DFT results

| Crystal | Symmetry | System | Functional | Remark | Result | measured |
|---|---|---|---|---|---|---|
| rubidium cerium telluride (RbCeTe₂) | R3̄m | - | r2SCAN+rVV10 | - | density ρ 5.02 g/cc; energy relative to the most stable decomposition products -128 meV per atom; cohesive energy 4.21 eV/atom | - |
| YRhIn₂ intermetallic | Cmcm | - | r²SCAN | - | net spin moment 0.00 μB per atom | - |
| manganese thorium iodide (MnThI₆) | R3 | - | r2SCAN+U+rVV10 | - | net spin moment 0.00 μB per atom | - |
| PdPtBe intermetallic | P4/mmm | - | r²SCAN | - | density ρ 13.69 g/cc; energy relative to the most stable decomposition products 8 meV per atom; cohesive energy 5.07 eV/atom; D(E_F) 0.36 per eV per atom | - |
| Ge₃Sb₄O₁₂ | R3 | - | GGA-PBE | - | density ρ 2.64 g/cc; energy relative to the most stable decomposition products 66 meV per atom; cohesive energy 4.52 eV/atom | - |
| WRuRhAl intermetallic | P4mm | - | r²SCAN | - | V/N 14.0 Å^3/atom | - |
| silver(II) fluoride | C2/c | - | r²SCAN | - | largest site-resolved magnetic moment 0.36 μ_B; magnetisation μ_0M 0.00 T; energy of the lowest non-ferromagnetic order relative to the ferromagnetic state -36 meV per magnetic atom | AgF2 (Pbca): ordered moment 0.7 μB (for Ag) |
| PbSb₂Te₄ | R3̄m | - | optB86b-vdW | - | V/N 32.8 Å^3/atom | - |
| zinc-blende cadmium telluride | F4̄3m | pressure: 4 GPa | GGA-PBE | - | V/N 33.3 Å^3/atom | CdTe (F-43m) at ambient pressure: volume 34.01 Å³/atom (diffraction) |
| CsSnP | P4/nmm | - | r²SCAN | - | electron band mass 1.17 mₑ | - |
| scandium chromium silicide (ScCrSi) | P4/nmm | - | r²SCAN | - | bulk modulus B_0 98 GPa | - |
| Sm3TaO7 | C2221 | temperature: 300 | Boltzmann equation in r2SCAN | - | isotropic average of the lattice thermal conductivity at 300 K at the r2SCAN level 3.02 W/m-K; lowest directional κ_L at 300 K (r2SCAN, phonon BTE) 2.18 W/m-K; r2SCAN Boltzmann-transport lattice thermal conductivity anisotropy (highest/lowest direction) at 300 K 1.91; mode-averaged phonon linewidth normalized by frequency at 300 K with the r2SCAN meta-GGA 3.3 %; coherence fraction κ_C/(κ_P + κ_C) at 300 K from r2SCAN BTE calculations 19 % | - |
| NaBS₂O₈ | P2/c | - | r2SCAN+rVV10 | - | density ρ 2.53 g/cc; energy relative to the most stable decomposition products -17 meV per atom; cohesive energy 4.83 eV/atom | - |
| Ni₂SiP₃ | P2₁ | wavelength: 633, thickness: 10 | GGA-PBEsol | - | b* (yellowness/blueness) -2; C* (CIE L*C*h) 3; solar absorptivity of a planar surface 43 %; T_vis (daylight, 10 nm thick film) 12 %; bandwidth of hyperbolic dispersion 0.00 eV; absolute reflectance anisotropy between polarizations at 633 nm 3 points | - |
| titanium molybdenum nitride (TiMoN) | I4̄m2 | - | PET-OMAD-S (machine-learned potential) | without LO-TO splitting | top zone-centre optical mode 660 cm-1 | - |
| rock-salt BaS | Fm-3m | at 0.5 GPa | DFT-LDA | - | static ε_r 14.0 | BaS (Fm-3m) at ambient pressure: static permittivity 11.3 |
| gamma-TiAl | P4/mmm | - | AM05 | - | density of states within about 0.2 eV of the Fermi energy 0.902 states/eV per atom; ⟨v_F⟩ 3.728 10⁵ m/s; intraband plasma frequency ω_p (isotropic average) 4.933 eV; in-plane Drude plasma frequency 5.099 eV; ω_p ∥ c 4.584 eV; direction-averaged ρλ 8.604 10⁻¹⁶ Ω m² | - |
| barium beryllium sulfide (BaBeS₂) | C2/c | - | r²SCAN | - | net spin moment 0.00 μB per atom | - |
| TaC | P-6m2 | on the lattice of WC | r²SCAN | - | computed bandgap energy 0.00 eV | - |
| sodium pyrosulfate | Fmm2 | - | HSE | - | net spin moment 0.00 μB per atom | - |
| delafossite copper tantalum nitride | R3̄m | - | HSE | - | computed smallest direct band-gap energy E_g,dir 1.75 eV | - |
| cesium zinc antimonide (CsZnSb) | P6₃/mmc | - | r2SCAN+rVV10 | - | density ρ 4.97 g/cc; cohesive energy 2.26 eV/atom | - |
| marcasite-type osmium ditelluride | - | - | r²SCAN | - | average LTC at 300 K excluding isotope scattering, from r2SCAN Boltzmann transport calculations 33.67 W/m-K; fractional four-phonon contribution to the inverse lifetime of heat-carrying phonons at 300 K from Boltzmann transport theory at the r2SCAN level 5 % | - |
| lanthanum aluminum germanide (LaAl₂Ge₂) | P3̄m1 | [0001] axis strained uniaxially by +2% | GGA-PBEsol | - | room-temperature resistivity 22.5 μΩ cm | - |
| lithium gold sulfide (LiAuS) | Cmme | - | HSE | - | computed smallest direct band-gap energy E_g,dir 2.76 eV | - |
| MnF2 | Pbcn | - | r2SCAN+U | - | computed smallest direct band-gap energy E_g,dir 3.88 eV | MnF2 (rutile, P42/mnm): band gap 9.0 eV |
| barium chromium ruthenium oxide (Ba₂CrRuO₆) | R3̄m | - | r²SCAN | - | energy relative to the most stable decomposition products 12 meV per atom; cohesive energy 5.49 eV/atom | - |
| ordered Ga₀.₅Al₀.₅N | P3m1 | (0001) biaxial strain, ε = +1% | GGA-PBEsol | - | lowest optical phonon frequency at Γ (imaginary shown as negative) 184.2 cm-1; mean κ_lat (T = 300 K) 156.7 W/m-K; lattice thermal conductivity perpendicular to the c axis at 300 K 178.4 W/m-K; κ_L along the c axis at 300 K 113.1 W/m-K; orientation-averaged phonon thermal conductivity at 300 K for isotopically pure material 166.4 W/m-K | - |
| Ir/Ru(0001) with an interlayer of Re (45 °C, 100 Pa) | - | - | RPBE | counted from water less hydrogen | energy of O* 1.29 eV | - |
| strontium mercury oxide (SrHgO₂) | R3̄m | - | the study of doping limits (r2SCAN, against HSE06's band edges) | - | p-type doping limit above the VBM -0.07 eV; E_C − E_F at the n-type doping limit 0.21 eV | - |
| cubic perovskite cesium cadmium fluoride | Pm3̄m | +2% (001) biaxial strain, out-of-plane dimension fixed | r²SCAN | - | average distance from each atom to its closest neighbor 2.454 angstrom; min. F–1NN distance 2.244 angstrom; longest F bond length in the first coordination shell 2.289 angstrom | - |
| magnesium tin titanium oxide (Mg₂SnTiO₆) | Pmm2 | - | r²SCAN | - | density ρ 3.931 g/cc; average distance from each atom to its closest neighbor 1.928 angstrom; a-axis length 3.711 angstrom; lattice parameter b 7.425 angstrom; cell parameter along the c axis 4.772 angstrom; average nearest-neighbor distance at the 12-coordinate Mg site 2.699 angstrom | - |